| crystal | symmetry | case | lab value | functional | V/N [Å^3/atom] |
|---|---|---|---|---|---|
| BaIr2P2 | I4/mmm | - | volume 19.58 Å³/atom (diffraction) | PBEsol | 19.4 |
| CInTi2 MAX phase | - | at 2.5 GPa | - | PET-OMAD-S (machine-learned potential) | 14.4 |
| AsCuMnS | Cmcm | - | - | r2SCAN | 19.4 |
| Ba2F4Na2Te | Cmmm | - | - | r2SCAN+rVV10 | 20.4 |
| alpha-AlLiO2 | - | +0.8% biaxial strain in the (11-20) plane | unstrained AlLiO2 (P41212): volume 10.52 Å³/atom (diffraction) | PBE | 8.4 |
| Mo2N3Ta | P-62m | - | - | MACE-MPA-0 (machine-learned potential) | 10.3 |
| B4GeO7 | Pmn2_1 | - | - | r2SCAN | 8.3 |
| CrInO8V2 | C2/m | - | - | PBEsol | 12.4 |